At the GW (G0W0 from r2SCAN) level, CdSnO3 (R3c, no. 161) (start: r²SCAN) shows a calculated band gap of 2.70 eV. In the lab, CdSnO3 (perovskite) shows a band gap of 3.0 eV. At the HSEsol level, Tl2Cu2SnS4 (C222, no. 21) shows a calculated band gap of 0.89 eV. Experimentally, Tl2Cu2SnS4 (orthorhombic) has a band gap of 1.4 eV. According to r2SCAN+rVV10, OsSbP (P21/c, no. 14) has a calculated band gap of 0.56 eV. At the PBEsol level, β-cristobalite SiO2 (I-42d, no. 122) (at 2 gigapascals) shows a calculated band gap of 6.03 eV. In the lab, SiO2 (phase not stated) at ambient pressure shows a band gap of 9.0 eV (300 K). At the r2SCAN level, Ta3Os3SiB2 (P-62m, no. 189) shows a calculated band gap of 0.00 eV. According to HSE06, AgAuSe2 (P21/c, no. 14) has a calculated band gap of 0.14 eV. At the HSE06 level, ScCoSn (Pnma, no. 62) shows a calculated band gap of 0.00 eV. At the LDA level, LiZnP (F-43m, no. 216) shows a calculated band gap of 1.17 eV. In the lab, LiZnP (F-43m) shows a band gap of 2.12 eV (95 K).